First-principles data

Calculations on thortveitite-type calcium pyroarsenate with HSE06 with spin-orbit coupling where it matters, averaged at 300 K, over all directions yield a direction-averaged hole mass from HSE06 of 3.06 m_e.
With DFT-r2SCAN, we obtain for half-Heusler LiInGe a color coordinate L* of 74, an a* of 1, a b* (CIELAB color) of 0.00 and a chroma C* of 1.
Calculations on Cr4 Cu1 Fe1 S4 Se4 (F4̄3m) (evaluated at temperature T = 600 K) with DFT-r2SCAN yield an upper cut-off frequency enclosing 50% of the integrated spectral thermal conductivity κ(ω) for 100 nm grains of 59 cm⁻¹ and an upper cut-off frequency enclosing 90% of the integrated spectral thermal conductivity κ(ω) for 100 nm grains of 117 cm⁻¹.
Calculations on Cu2 In1 Mg3 (P4/mmm) with DFT-r2SCAN yield a lowest q = 0 optical phonon frequency ν_opt (minus sign if imaginary) of 60.39 cm⁻¹.
Calculations on Cs1 Ga1 O2 (Pbca) with DFT-r2SCAN yield a calculated smallest valence-to-conduction band separation at the same k-point of 3.96 eV.
Calculations on tetragonal BaSrTi₂O₆(110) [perovskite (100)] on top of cubic InP(110) with r²SCAN+rVV10 with HSE06 band edges yield a valence band step from InP to BaSrTi₂O₆ of -1.86 eV and a conduction band step from InP to BaSrTi₂O₆ of 0.0620 eV.
Calculations on the 2p core orbital of zinc in β-zinc diphosphide (reference: zinc, in space group 194) with DFT-r2SCAN yield a core-electron binding energy (CEBE) measured from the VB top of 1021.74 eV, a core-electron binding energy shift (ΔCEBE) of -0.06 eV, a core-level shift excluding final-state screening of -0.60 eV and a final-state part of the XPS binding energy shift of 0.54 eV.
With SevenNet-0 (machine-learned potential), we obtain for Rh4NiPtAl6 (I4/mmm) a polycrystalline transverse sound velocity of 1.898 km/s and an elastic Debye temperature θD of 269.0 K.
Calculations on SO₃ (sulfuric anhydride) (P2₁/c) (uniaxially strained by +2% along [001]) with r²SCAN+D3(BJ) yield an atomic volume of 12.8 A^3/atom. Experiment gives unstrained SO3 (P21/c) a volume of 13.78 Å³/atom (diffraction).
Calculations on In3 Ir9 K3 Sn8 (R3̄m) with r²SCAN+rVV10 yield an elastic shear modulus of 24 GPa and a Young's modulus E of 62 GPa.
With DFT-r2SCAN, we obtain for Sc2 Si4 W3 (P2₁/c) a N_3d(EF) of Sc in states/(eV·Sc atom) of 0.29, a N_5d(EF) of W in states/(eV·W atom) of 0.52 and a N_3p(EF) of Si in states/(eV·Si atom) of 0.069.
Calculations on Ag1 Cr1 P2 Se6 (C2) with r²SCAN+rVV10 yield a ratio of bulk modulus to shear modulus of 1.90, a longitudinal sound velocity of 3.29 km/s, a shear-wave speed cs of 1.83 km/s, a mean sound velocity vm of 2.03 km/s, a Debye temperature TD of 212 K and a minimal lattice thermal conductivity (k_min) of 0.47 W m-1 K-1.
Calculations on Ba2SiGeTe6 (P-1) (P-1 order with 0% unlike pairs) with SevenNet-l3i5 (machine-learned potential) yield an energy relative to the P1 ordering of -2.341 meV/atom.
Calculations on SrZnSi (I41md) with PET-MAD-S 1.6 (machine-learned potential) yield a lowest q = 0 optical phonon frequency ν_opt (minus sign if imaginary) of 99.83 cm⁻¹.
With DFT-HSE06, we obtain for Mg1 O2 Zn1 (R3̄m) a calculated energy gap of 3.49 eV. Measurements on Mg1 O2 Zn1 (alloy, P63mc) find a band gap of 4.5 eV (film).
Calculations on CuRh2Te4 (Fd-3m) with DFT-r2SCAN yield an E_f of -0.40 eV/atom.
Calculations on AlNbO₄ (aluminium niobate) (Pnc2) with SevenNet-0 (machine-learned potential) yield an atomic volume of 10.5 A^3/atom.
Calculations on Ba3 Pt4 Zn4 (I4̄3m) with DFT-r2SCAN yield a Fermi-level DOS including spin-orbit effects of 0.33 per eV per atom.
With DFT-r2SCAN, we obtain for Zn in place of Ge or Si at the interface of Si0.5Ge0.5 on Ge(001) (1.55×10¹⁴ per cm²) (remark: the alloy is an ordered stand-in) a relative energy when substituting for Ge in the bulk-like region of Ge (main interface site = 0) of -0.05 eV, a substitutional dopant energy in the sixth germanium atomic layer from the interface, referenced to the primary interface site of -0.04 eV, a relative energy (Ge site in the 3rd Ge atomic layer vs. main interface site) of 0.00 eV, an energy difference ΔE (substitutional site in the 2nd Ge atomic plane minus main interfacial site) of 0.02 eV, a relative energy E_rel on a lattice site in the 1st atomic plane of Ge (main interface site taken as zero) of 0.13 eV and an impurity energy on the Si sublattice in the first atomic plane of Si₀.₅Ge₀.₅, referenced to the principal interfacial site of 0.15 eV.
With DFT-r2SCAN, we obtain for CaCF (C2/m) an Eg (r2SCAN, no SOC) of 3.57 eV.
Calculations on Al1 Nb1 O6 Pt1 (P4₂nm) with DFT-r2SCAN yield an E_f of -2.23 eV/atom.
Calculations on Bi2 Mn1 O8 Pd3 (P1̄) with r²SCAN+U yield an elastic constant C45 of 15.3 GPa, an elastic constant C46 of 8.7 GPa and an elastic constant C56 of 0.3 GPa.
With r²SCAN+D3(BJ), we obtain for S1 Se1 W1 (Pm) (uniaxially strained by +1.5% along [001]) an atomic volume of 19.6 A^3/atom.
Calculations on Al and Sc on each other's sites in ScAl7N8 (Cm) (charge: 0) with DFT-r2SCAN yield an antisite pair formation energy (nearby sites) of -0.65 eV.
Calculations on a 2D sheet of Ga1 S2 (P1̄) (number of layers: 3) with rVV10 yield an electron band mass of 0.37 m_e.
Calculations on the TaN(101̄0) (P6̄m2)/C49 ZrSi₂(010) interface with r²SCAN+rVV10 yield a work of separation of 2.74 J m⁻² and a shortest interfacial contact distance of 2.16 Å.
Calculations on La3Cu2Ag2 (C2/m) with DFT-r2SCAN yield a silver 4d occupation number per atom of 9.7 and an occupied Ag 4d band centre relative to EF of -5.27 eV.
With r²SCAN+rVV10, we obtain for Pa1 Se4 Zr1 (C2/m) a size of the spin moment per protactinium atom with spin-orbit interaction included of 0.59 Bohr magnetons and a net spin magnetisation including spin-orbit coupling of 0.81 μB per formula unit.
Calculations on Mn1 Pt2 (Immm) with OFR2 (remark: not the ground state) yield a net magnetization of 1.25 μ_B/atom.
With DFT-r2SCAN, we obtain for Zr3Ni2RhGa3 (P-62m) a gallium 4s occupation number per atom of 1.1, an occupied Ga 4s band centre relative to EF of -6.99 eV, a gallium 4p occupation number per atom of 2.4 and an occupied Ga 4p band centre relative to EF of -2.80 eV.
Calculations on NbPtSi (Pnma) with WC yield a calculated energy gap of 0.00 eV.
With DFT-HSE06, we obtain for As1 Ca1 Mg1 Sb1 Sr1 (Cmc2₁) a calculated smallest valence-to-conduction band separation at the same k-point of 2.04 eV, a calculated energy gap including spin-orbit interaction of 1.49 eV and a calculated direct band gap with SOC of 1.91 eV.